How well do first-principles methods describe Mg3Si2O5(OH)4 (P31m)?

Lattice thermal conductivity at 300 K. Calculations give 14.78 W/(m K) with Boltzmann equation in r2SCAN+rVV10. Measurements give 2.33 W/(m K) (thermal conductivity, lizardite, 298 K).

Lattice constant a. Calculations give 5.294 Å with HSE06+D3. In the lab it is 5.33 Å (diffraction) and 5.335 Å (lizardite, natural serpentinite sample, powder XRD).

Lattice constant c. Calculations give 7.234 Å with HSE06+D3. In the lab it is 7.288 Å (293 K, diffraction), 7.269 Å (diffraction), 7.257 Å (diffraction) and 7.335 Å (lizardite, natural serpentinite sample, powder XRD).

Volume. Calculations give 9.378 Å³/atom with LDA, 9.76 Å³/atom with r2SCAN+rVV10, 10.05 Å³/atom with rVV10, 9.753 Å³/atom with HSE06+D3, 9.73 Å³/atom with r2SCAN+D3, 9.733 Å³/atom with r2SCAN+D3(BJ), 9.922 Å³/atom with SevenNet-l3i5+D3(BJ) (machine-learned potential), 9.91 Å³/atom with r²SCAN, 10.06 Å³/atom with the RPA on the volume (on r2SCAN's orbitals) and 10.07 Å³/atom with HSE06. Measurements give 9.94 Å³/atom (diffraction), 9.89 Å³/atom (diffraction), 9.90 Å³/atom (diffraction) and 9.95 Å³/atom (293 K, diffraction).

Density. Calculations give 2.58 g/cm³ with r²SCAN, 2.62 g/cm³ with r2SCAN+rVV10, 2.621 g/cm³ with HSE06+D3, 2.54 g/cm³ with HSE06 and 2.63 g/cm³ with r2SCAN+D3. Measurements give 2.55 g/cm³ (lizardite), 2.53 g/cm³ (lizardite), 2.57 g/cm³ (lizardite, average specific gravity of natural mineral) and 2.601 g/cm³ (lizardite, 298 K).